Simulation summary

When hexagonal lithium phosphide (P6_3/mmc) ((0001)-plane biaxial strain: -2%) is calculated with PET-OMat-S (machine-learned potential) (remark: without LO-TO splitting), the top optical phonon is 503 cm⁻¹. We ran r²SCAN+rVV10 on UBr3Cl (Imm2) and found that its density is 5.75 g/cm³, its energy above competing phases is 8 meV/atom and its cohesive energy is 4.10 eV/atom. When LuIr3Te6 (R-3) is calculated with HSE06, the computed band gap is 0.3 eV. We ran r²SCAN on RaBa2AsAt3 (Pmmm) and found that its density is 5.79 g/cm³ and its energy above competing phases is 47 meV/atom. When Na3LuF6 (P2_1/m) is calculated with r²SCAN, of the electrons alone, at long wavelengths, the refractive index is 1.430 and the birefringence is 0.020. We ran GFN1-xTB (tight binding) on ordered GaP0.25As0.75 (Pmm2) (with the lattice vectors of Al4PAs3) and found that its lowest optical phonon at the zone centre (negative if imaginary) is 45.81 cm⁻¹. We ran PBE on Ga2AlNAs2 (I-4m2) ((001)-plane biaxial strain: +2%) and found that its volume is 20 Å³ per atom. When lead(II) fluoride (Fm-3m) is calculated with HSE06, the electronic permittivity is 3.02, the lowest optical vibration is 88 cm⁻¹ and the top vibration frequency is 324 cm⁻¹. As measured, it has an electronic permittivity of 2.9 (fluorite, approximate value). We ran r²SCAN on AgHg2In (P4/mmm) and found that its density is 11.50 g/cm³, its energy above competing phases is 81 meV/atom, its cohesive energy is 1.50 eV/atom and its states at Fermi level is 0.36 per eV per atom. When ErZn (Pm-3m) (with the lattice vectors of LaZn) is calculated with revPBE, the density of states within about 0.2 eV of the Fermi level is 8.388 states/eV per atom, the mean Fermi velocity is 0.487 10⁵ m/s, the spin polarisation near the Fermi level is -91.87 % and the largest spin moment on one atom is 2.363 μB. When Rb2SrH2F2 (I4/mmm) is calculated with r²SCAN+rVV10, the density is 3.08 g/cm³, the energy above competing phases is 58 meV/atom and the cohesive energy is 3.37 eV/atom. We ran a calculation of masses (PBEsol's bands fitted to HSE06's, with spin-orbit coupling) on MgAlTe2Br (P3m1) and found that its complexity factor of the electrons in HSE06 is 10.0, its density-of-states mass of the electrons in HSE06 is 1.87 mₑ, its electron mass in HSE06, in the lightest direction is 0.29 mₑ, its electron mass in HSE06, in the heaviest direction is 2.10 mₑ, its least vertical distance from the electrons' band to the next, near its edge, in HSE06 is 0.46 eV and its assured complexity factor of the electrons in HSE06 is 10.0. We ran r²SCAN on TlNbF6 (R-3) and found that its net moment is 0.0 μB per atom. When KTaWO6 (Ima2) is calculated with r²SCAN, the electronic permittivity by r2SCAN is 4.11. We ran r²SCAN+rVV10 on Tl2HgSiTe4 (I-42m) (remark: without LO-TO splitting) and found that its top optical phonon is 333 cm⁻¹. We ran PET-OMat-S (machine-learned potential) on EuGe2-type calcium disilicide and found that its volume is 21 Å³ per atom. When CaSi2 (P-3m1) is measured, the volume is 22.25 Å³/atom (diffraction). When TaS2Br2 (P-1) is calculated with r²SCAN+rVV10, the exfoliation energy is 14.2 meV/Å². When InGaPAs (P3m1) (+2.25% uniaxial strain along [0001]) is calculated with PBEsol (remark: doubtful: the gap is so narrow that the bands may be crossed or inverted), the computed smallest direct gap is 0.128 eV. When Na2IrAs (Cmcm) is calculated with r²SCAN, the net moment is 0.0 μB per atom. We ran TPSS on CaGaSnH (P3m1) (with the lattice vectors of CaGaGeH) and found that its computed band gap is 0.0 eV. We ran r²SCAN on LuThPd2 (Pmc2_1) and found that its volume is 23 Å³ per atom. When CaCu3Ge4O12 (Im-3) is calculated with PBE, the density is 6.03 g/cm³, the energy above competing phases is 97 meV/atom and the cohesive energy is 4.63 eV/atom. When the (1 0 0) surface of TiNbGe2Si2 (C2) (4.3 Å thick layer) is calculated with PBE, the surface energy is 1.4 J/m². When CsTlO2 (R-3m) is calculated with r²SCAN, the volume is 18 Å³ per atom. When SrGaGeH (P3m1) ((0001)-plane biaxial strain: +0.5%) is calculated with PBEsol, the computed band gap is 0.3 eV. We ran BEEF-vdW on wurtzite beryllia and found that its volume is 7 Å³ per atom. Measurements on it find a volume of 6.90 Å³/atom (diffraction). When KCd2AlS4 (I-42m) is calculated with HSE06, the computed band gap is 2.3 eV. We ran MACE-MPA-0+D3(BJ) (machine-learned potential) on a sheet of Sn3Se2S4 (P-1) (2 layers) and found that its cleavage energy is 0.4 J/m². We ran r²SCAN on KOsO4 (I41/a) and found that its volume is 17 Å³ per atom. When ScBiO3 (Cc) (-1.2% biaxial strain in the (100) plane) is calculated with PBEsol, the computed smallest direct gap is 2.671 eV. When vacancy-ordered layered perovskite cesium bismuth bromide is calculated with r²SCAN+rVV10, the bulk modulus is 16 GPa. In experiments on it, the bulk modulus is 12.3 GPa (powder). When wurtzite zinc sulphide is calculated with PBEsol, the lattice constant a is 3.784 Å, the lattice constant c is 6.211 Å, the density is 4.203 g/cm³ and the mean distance to the nearest neighbour is 2.320 Å. In experiments on it, a = 3.81, c = 6.24 Å (wurtzite 2H) and the density is 4.09 g/cm³ (wurtzite 2H, X-ray density).